hybrid DFT (HSE06) run on Li3RhPa2Se6 (space group C2/m, no. 12) finished: calculated bandgap energy = 0.24 eV
DFT (r2SCAN) run on WMoCr (space group Amm2, no. 38) finished: calculated bandgap energy = 0.00 eV
hybrid DFT (HSE06) run on CuCdGe2As4 (space group I-4), +2.4% biaxial strain in the (001) plane, other dimensions held finished: calculated bandgap energy = 0.00 eV
hybrid DFT (HSE06) run on RbNaNbCl6 (space group P-31c, no. 163) finished: calculated bandgap energy = 1.60 eV
DFT (r2SCAN) run on AcTh2GeN5 (space group I4/mcm, no. 140) finished: calculated bandgap energy = 2.17 eV
DFT (r2SCAN) run on La2Ni3Cu (space group Fmmm, no. 69) finished: calculated bandgap energy = 0.00 eV
hybrid DFT (HSE06) run on Ti2NiOsSb2 (space group I-42d, no. 122) finished: calculated bandgap energy = 0.84 eV
optB88-vdW run on hafnium trisulfide (HfS3) (space group P21/m, no. 11), uniaxially strained by -3% along [010] finished: calculated bandgap energy = 0.81 eV; vs measured: unstrained HfS3 (ZrSe3 type, P21/m): optical gap = 2.8 eV (optical absorption)
r²SCAN+rVV10 run on Rb2LiTaTe4 (space group Fddd, no. 70) finished: calculated bandgap energy = 1.45 eV
hybrid DFT (HSE06) run on Cr2AmF12 (space group P-1, no. 2) finished: calculated bandgap energy = 1.85 eV
OFR2 run on HgGeBi2 (space group I-42d, no. 122) finished: calculated bandgap energy = 0.00 eV
hybrid DFT (HSE06) run on Sn0.857Nb0.143Se2 (space group P-3m1, no. 164), chemically disordered alloy finished: calculated bandgap energy = 0.53 eV
hybrid DFT (HSE06) run on Ca3GeO (space group Imma, no. 74) finished: calculated bandgap energy = 0.62 eV; vs measured: optical gap = 0.8 eV (from a Tauc plot for a direct gap, at room temperature, by diffuse reflectance, on a pressed powder)
hybrid DFT (HSE06) run on TiPdP, thin film exposing the (001) face, thickness t ≈ 11 Å (ordered-cell indices), V substitution at the outermost Ti sites finished: calculated bandgap energy = 0.00 eV
hybrid DFT (HSE06) run on pentahydroborite (CaB2O(OH)6·2H2O) finished: calculated bandgap energy = 7.27 eV
hybrid DFT (HSE06) run on AlGa4NP4 (space group R3m, no. 160), cell parameters taken from AlGa4NAs4 finished: calculated bandgap energy = 0.60 eV